Calculated properties

1. C₄Ge₃Si [P4̄3m]: r2SCAN meta-GGA directionally averaged linear coefficient of thermal expansion (CTE) at 300 K 3.121 ppm/°C, macroscopic Grüneisen parameter at 300 K 0.828, heat capacity at constant pressure (300 K) 124.80 J/(mol K), S_298.15 99.92 J/(mol K)
2. Mn₃Pd₁₂Sn [P4/mmm]: r2SCAN meta-GGA energy above the ground-state hull 10 meV per atom, cohesion energy 4.27 eV/atom, electronic density of states at the Fermi level N(E_F) 0.76 per eV per atom, band-structure Sommerfeld coefficient γ_band 28.6 mJ/(mol K²), mass density 10.69 g/cm3, formation energy per atom including spin-orbit coupling -0.385 eV/atom
3. sudovikovite (PtSe₂): r2SCAN+rVV10 S_vib at 50 K 10.8 J/(mol K), S_vib at 100 K 33.9 J/(mol K), S_vib at 200 K 73.8 J/(mol K), S_vib at 298 K 101.1 J/(mol K), S_vib at 600 K 151.8 J/(mol K), S_vib at 1000 K 189.6 J/(mol K)
4. β-BeO: PET-OMAD-S (machine-learned potential) softest optical mode frequency at q = 0 (negative if unstable) 163.1 cm^-1, directionally averaged linear coefficient of thermal expansion (CTE) at 300 K 4.534 ppm/°C, CTE perpendicular to c at 300 K 0.498 ppm/°C, linear thermal expansivity along c at 300 K 12.61 ppm/°C, macroscopic Grüneisen parameter at 300 K 0.873, heat capacity at constant pressure (300 K) 26.60 J/(mol K); vs experimental value: BeO (P63mc): linear thermal expansion coefficient 7.5 10⁻⁶/K (100% pure), linear thermal expansion coefficient 7.8 10⁻⁶/K (in the basal plane, 301 to 747 K), linear thermal expansion coefficient 8.9 10⁻⁶/K (along c, 301 to 1405 K), Grüneisen parameter 1.27, heat capacity 25.4 J/(mol K) (298.15 K)
5. InSc₄Zr [Pmmm]: r2SCAN meta-GGA energy above the ground-state hull 90 meV per atom, cohesion energy 4.20 eV/atom, electronic density of states at the Fermi level N(E_F) 0.99 per eV per atom, band-structure Sommerfeld coefficient γ_band 14.04 mJ/(mol K²), mass density 4.52 g/cm3
6. AgCoCuNi [Pmm2], ε_[001] = -0.5%, uniaxial: PBEsol+DMFT electronic specific heat coefficient C_el/T 97.52 mJ/(mol K²)
7. Ca2MnSbO6 [P-1]: r2SCAN+U S_vib at 50 K 7 J/(mol K), S_vib at 100 K 39 J/(mol K), S_vib at 200 K 118 J/(mol K), S_vib at 298 K 188 J/(mol K), S_vib at 600 K 339 J/(mol K), S_vib at 1000 K 461 J/(mol K)
8. GeNi₃Te₂, nanosheet, bilayer, parallel stacking, Te over Te: PBEsol+DMFT electronic specific heat coefficient C_el/T 8.430 mJ/(mol K²)
9. double perovskite FeMoO₆Sr₂ [I4/m]: r2SCAN meta-GGA energy above the ground-state hull 0.0 meV per atom, cohesion energy 5.69 eV/atom, electronic density of states at the Fermi level N(E_F) 0.17 per eV per atom, band-structure Sommerfeld coefficient γ_band 4.0 mJ/(mol K²), mass density 5.73 g/cm3; vs experimental value: density 5714 kg/m³ (tetragonal double perovskite); FeMoO6Sr2 (I4/mmm): Sommerfeld coefficient 11.5 mJ/(mol K²) (roughly, from 0.45 to 3 K, from the heat capacity, on a polycrystal)
10. MnNi₂Pt [I4̄m2]: r2SCAN meta-GGA energy above the ground-state hull 84 meV per atom, cohesion energy 4.85 eV/atom, electronic density of states at the Fermi level N(E_F) 1.16 per eV per atom, band-structure Sommerfeld coefficient γ_band 10.88 mJ/(mol K²), mass density 12.17 g/cm3, formation energy per atom including spin-orbit coupling -0.294 eV/atom
11. AlO₄Pt [I4₁md]: r2SCAN meta-GGA isochoric molar heat capacity at 50 K 7.2 J/(mol K), isochoric molar heat capacity at 100 K 28.8 J/(mol K), isochoric molar heat capacity at 200 K 72.6 J/(mol K), isochoric molar heat capacity at 298 K 101.4 J/(mol K), isochoric molar heat capacity at 600 K 133.8 J/(mol K), isochoric molar heat capacity at 1000 K 143.4 J/(mol K)
12. Yb2PI [R-3m]: r2SCAN+rVV10 energy above the ground-state hull 0.0 meV per atom, cohesion energy 3.99 eV/atom, electronic density of states at the Fermi level N(E_F) 0.68 per eV per atom, band-structure Sommerfeld coefficient γ_band 6.44 mJ/(mol K²), mass density 7.78 g/cm3, formation energy per atom including spin-orbit coupling -1.596 eV/atom
13. Cs6Rb3Al3H4F14 [Immm]: a learned potential, harmonic, on a structure that the potential relaxed and DFT didn't upper-to-lower edge frequency ratio of the lowest phonon band gap (machine-learning potential, 1 if no gap) 1.43, E_ZP (ML potential) 59.1 meV per atom, harmonic lattice entropy at 298 K from ML force field phonons 894 J/(mol K)
14. Mn4Co3Ru [Pmmm]: r2SCAN meta-GGA energy above the ground-state hull 88 meV per atom, cohesion energy 4.27 eV/atom, electronic density of states at the Fermi level N(E_F) 0.76 per eV per atom, band-structure Sommerfeld coefficient γ_band 14.32 mJ/(mol K²), mass density 8.60 g/cm3
15. Mg6ZnIn2 [P42/mnm]: r2SCAN meta-GGA energy above the ground-state hull 48 meV per atom, cohesion energy 1.91 eV/atom, electronic density of states at the Fermi level N(E_F) 0.35 per eV per atom, band-structure Sommerfeld coefficient γ_band 7.47 mJ/(mol K²), mass density 3.79 g/cm3
16. Al₁₂Nb [Im3̄]: r2SCAN meta-GGA energy above the ground-state hull 84 meV per atom, cohesion energy 3.87 eV/atom, electronic density of states at the Fermi level N(E_F) 0.54 per eV per atom, band-structure Sommerfeld coefficient γ_band 16.4 mJ/(mol K²), mass density 3.12 g/cm3
17. Ba5LaPt4 [C2/m]: r2SCAN meta-GGA energy above the ground-state hull 37 meV per atom, cohesion energy 4.51 eV/atom, electronic density of states at the Fermi level N(E_F) 0.51 per eV per atom, band-structure Sommerfeld coefficient γ_band 12.0 mJ/(mol K²), mass density 7.03 g/cm3, formation energy per atom including spin-orbit coupling -0.769 eV/atom
18. Ga₈RhY₂ [P4/mmm]: r2SCAN meta-GGA energy above the ground-state hull 32 meV per atom, cohesion energy 3.90 eV/atom, electronic density of states at the Fermi level N(E_F) 0.34 per eV per atom, band-structure Sommerfeld coefficient γ_band 8.8 mJ/(mol K²), mass density 6.89 g/cm3
19. S₂Se₈Sn₃V₂ [P3m1]: PBEsol+DMFT electronic specific heat coefficient C_el/T 110.28 mJ/(mol K²)
20. Fe₇Ni₂Y₃ [R3̄m]: r2SCAN meta-GGA energy above the ground-state hull 78 meV per atom, cohesion energy 4.58 eV/atom, electronic density of states at the Fermi level N(E_F) 0.51 per eV per atom, band-structure Sommerfeld coefficient γ_band 14.4 mJ/(mol K²), mass density 6.94 g/cm3
21. HfTi3Ga2N2 [P3m1]: PBEsol+DMFT electronic specific heat coefficient C_el/T 8.688 mJ/(mol K²)
22. Ni₅Ta [Cmmm]: PBEsol+DMFT electronic specific heat coefficient C_el/T 13.416 mJ/(mol K²)
23. GeHf₃O₈ [I4̄2m]: r2SCAN, quasi-harmonic to first order, at constant pressure, with the electrons' part, if any C_p(300 K) from r2SCAN 224 J/(mol K)
24. NTi₆Y₂ [P3̄m1]: PBEsol+DMFT electronic specific heat coefficient C_el/T 24.768 mJ/(mol K²)
25. HfRh₃Sc₂ [P4/mmm]: r2SCAN meta-GGA energy above the ground-state hull 11 meV per atom, cohesion energy 6.14 eV/atom, electronic density of states at the Fermi level N(E_F) 0.66 per eV per atom, band-structure Sommerfeld coefficient γ_band 9.36 mJ/(mol K²), mass density 9.46 g/cm3, formation energy per atom including spin-orbit coupling -1.022 eV/atom
26. CO₃₂Sc₇V₇Zr [Fmm2]: r2SCAN, harmonic, at constant volume harmonic heat capacity at 298 K by r2SCAN 854 J/(mol K)
27. ZrTiInN [P-3m1]: r2SCAN meta-GGA energy above the ground-state hull 27 meV per atom, cohesion energy 5.58 eV/atom, electronic density of states at the Fermi level N(E_F) 0.43 per eV per atom, band-structure Sommerfeld coefficient γ_band 4.04 mJ/(mol K²), mass density 6.97 g/cm3
28. tetragonal LaO₄V: r2SCAN meta-GGA isochoric molar heat capacity at 50 K 21.0 J/(mol K), isochoric molar heat capacity at 100 K 55.2 J/(mol K), isochoric molar heat capacity at 200 K 93.6 J/(mol K), isochoric molar heat capacity at 298 K 112.8 J/(mol K), isochoric molar heat capacity at 600 K 136.8 J/(mol K), isochoric molar heat capacity at 1000 K 144.6 J/(mol K)
29. Ag₂Co₂In₃Sb₃ [P3m1], cell parameters taken from In₃Cu₂Co₂Sb₃: PBEsol+DMFT electronic specific heat coefficient C_el/T 12.31 mJ/(mol K²)
30. Au₂LaZn₅ [Immm]: r2SCAN meta-GGA energy above the ground-state hull 36 meV per atom, cohesion energy 2.68 eV/atom, electronic density of states at the Fermi level N(E_F) 0.44 per eV per atom, band-structure Sommerfeld coefficient γ_band 8.40 mJ/(mol K²), mass density 9.56 g/cm3, formation energy per atom including spin-orbit coupling -0.429 eV/atom
31. MgGeP2 [I-42d]: r2SCAN meta-GGA softest optical mode frequency at q = 0 (negative if unstable) 115.5 cm^-1, directionally averaged linear coefficient of thermal expansion (CTE) at 300 K 4.076 ppm/°C, macroscopic Grüneisen parameter at 300 K 0.537, heat capacity at constant pressure (300 K) 86.76 J/(mol K), S_298.15 100.52 J/(mol K)
32. BaRh4B4 [P42/n]: r2SCAN meta-GGA energy above the ground-state hull 55 meV per atom, cohesion energy 5.86 eV/atom, electronic density of states at the Fermi level N(E_F) 0.52 per eV per atom, band-structure Sommerfeld coefficient γ_band 10.98 mJ/(mol K²), mass density 8.28 g/cm3